Simulation summary

Crystal  Space group  System  Functional  Calculated band gap [eV]  expt.
monoclinic K5AuCl4  No. 12  -  PBEsol  3.4  -
orthorhombic In4AlP5  No. 44  -  HSE03  1.6  Al0.2In0.8P (P63mc): band gap = 1.8 eV (nanostructure, 300 K, broad cathodoluminescence peak assigned to the shell)
orthorhombic Fe2ScO2(BO3)  No. 55  -  r2SCAN+U  2.2  -
monoclinic Be2HgZnTeSe3  No. 8  +1.6% biaxial strain in the (001) plane, other dimensions held  HSE06  1.4  -